First-principles data

[r²SCAN] ZrTiAuIn (P4mm): reflectance (450 nm) = 43 %, reflectance (550 nm) = 49 %, reflectance (633 nm) = 49 %, reflectance (650 nm) = 49 %
[r²SCAN+rVV10] rock-salt KCl (Fm-3m): static permittivity = 4.4 [experiment: static permittivity 4.84 (tabulated)]
[r²SCAN] Pd3CuZn2 (P4/mmm): states at the Fermi level = 0.24 per eV per atom
[r²SCAN] Pb4GdSb3O13 (R3m): electrons per atom (filled shells, Gd 4f) = 7.1, band centre from the valence band top (filled shells, Gd 4f) = -2.02 eV, electrons per atom (filled shells, Sb 5s) = 0.7, band centre from the valence band top (filled shells, Sb 5s) = -8.22 eV, electrons per atom (filled shells, Sb 5p) = 1.1, band centre from the valence band top (filled shells, Sb 5p) = -4.77 eV
[MS1] NbRu2Al (Fm-3m): energy of formation = -0.77 eV per atom
[r²SCAN] Ag3Pd5 (Cm): theoretical band gap = 0.00 eV
[r²SCAN] LaCo2GeSi (I4mm): volume = 16.8 Å³ per atom
[r²SCAN] WMn4B2 (Cmmm) (remark: the magnetic order is undecided): net moment = 0.00 μB per atom
[HSEsol] Ag3CuAl2 (P4mm), (110) surface, 4.3 Å film (remark: doubtful: it includes the strain energy of another functional's geometry): surface energy = 1.14 J/m²
[SOGGA11] ScZr3C (Pm-3m), on the lattice of ScZr3O (remark: doubtful): density of states within about 0.2 eV of the Fermi level = 0.973 states/eV per atom
[r²SCAN] Ta3WB4 (Pm): states at Fermi level with spin-orbit coupling = 0.25 per eV per atom, cohesive energy with spin-orbit coupling = 7.63 eV/atom
[LDA+U] Ca2NiN2 (I4/mmm): net moment = 0.00 μB per atom
[r²SCAN] Sc2Cr4Fe3C3 (C2/c): net moment = 0.00 μB per atom
[r²SCAN+SOC] Tl3Sn2TaS6 (C2/m): valence spin splitting = 0.00 meV, valence spin splitting coefficient α = 0.00 eV Å, conduction spin splitting = 0.00 meV, conduction spin splitting coefficient α = 0.00 eV Å
[HSE06+SOC] CuIn2AsTe2 (I-4m2), holes: Seebeck coefficient at 300 K (doping 1e+18 per cm³) = 401 μV/K, Seebeck coefficient at 300 K (doping 1e+19 per cm³) = 221 μV/K, Seebeck coefficient at 300 K (doping 1e+20 per cm³) = 89 μV/K, Seebeck coefficient at 300 K (doping 1e+21 per cm³) = 29 μV/K
[AMSET (on r²SCAN's bands)] KNbCl6 (C2/c): mobility of electrons in the photodiode = 0.8 cm²/(V s), mobility of holes in the photodiode = 0.4 cm²/(V s)
[HSE12+SOC] NaLiZnSe2 (C2/m), (010) facet, slab thickness = 4.0 Å: theoretical smallest direct gap = 3.630 eV
[r²SCAN+rVV10] C6H8N2 (P21/c): mean electron mass = 2.10 electron masses
[HSE] CsZnScS3 (Cmcm): lattice thermal conductivity in its best direction at 300 K by the Boltzmann equation in HSE06 = 3.57 W/(m K)
[r²SCAN+rVV10 with dielectric-dependent hybrid r²SCAN band edges] film of ZnSe (100) on GaAs (100), coincidence cell 2: valence offset (film less substrate) = -0.76 eV [experiment: the interface of GaAs with ZnSe: valence band offset 0.96 eV (in size, (110) face, ZnSe grown on GaAs (110) at 300 C, XPS)]
[HSE] glassy Al0.4286O0.4286N0.1429, Ti incorporated on the Al site (TiAl) (remark: this method failed its lab check in oxides; a learned potential made the glass): standard deviation over sites of the transition level above valence band (+1/0) = 0.49 eV, standard deviation over sites of the transition level above valence band (0/-1) = 0.49 eV
[HSE] CuAu-I ordered In0.5Ga0.5As (P-4m2), S–vacancy complex (SAs–VGa), ordered alloy phase (remark: v_Ga can rearrange into a lower defect): binding energy (positive if they attract) (S_As(+1) + v_Ga(-2) → S_As–v_Ga(-1)) = 1.15 eV, binding energy (positive if they attract) (S_As(+1) + v_Ga(-3) → S_As–v_Ga(-2)) = 1.34 eV
[r²SCAN, for the best-conducting or the mean polarisation] Y4Ni2InSi4 (C2/m) (remark: above a zero of ε1 at 0.77 eV that is too damped to count): energy of the lowest plasmon for the best-conducting or the mean polarisation = 15.15 eV
[r²SCAN] Ti2AlSn3 (Amm2): volume = 19.7 Å³ per atom